DFT-r2SCAN run on KCaBiF6 [P-6] finished: atomic volume = 13.8 Å³ per atom
DFT-r2SCAN run on cubic Laves phase Cr2Nb finished: atomic volume = 13.7 Å³ per atom [measured: volume = 14.13 Å³/atom (diffraction)]
optPBE-vdW run on orthorhombic Ca3NP2Y [Immm, No. 71] finished: atomic volume = 22.4 Å³ per atom
DFT-r2SCAN run on tetragonal Ag9InZn2 [P4/mmm, No. 123] finished: atomic volume = 17.1 Å³ per atom
DFT-r2SCAN run on tetragonal La3N5P [I4/mcm, No. 140] finished: atomic volume = 14.4 Å³ per atom
AM05 run on delta-AuSn [P63/mmc, No. 194] finished: atomic volume = 22.4 Å³ per atom [measured: volume = 22.35 Å³/atom (diffraction)]
DFT-PBEsol run on monoclinic CdO4SnZn2 [P2/m, No. 10] finished: atomic volume = 12.0 Å³ per atom
DFT-r2SCAN run on tetragonal Br2Cl4Cs2Sn [I4/mmm, No. 139] finished: atomic volume = 33.7 Å³ per atom
r2SCAN+rVV10 run on C10H8N6 [P21/c] finished: atomic volume = 9.5 Å³ per atom [measured: volume = 10.30 Å³/atom (288 K, diffraction)]
rVV10 run on triclinic BaBr8Pb2Sr [P-1, No. 2] finished: atomic volume = 37.0 Å³ per atom
r2SCAN+U run on rhombohedral MnO24P6Zr4 [R-3, No. 148] finished: atomic volume = 14.2 Å³ per atom
r2SCAN+rVV10 run on monoclinic CsInTe2 [C2/c, No. 15] finished: atomic volume = 42.9 Å³ per atom [measured: volume = 42.56 Å³/atom (293 K, diffraction)]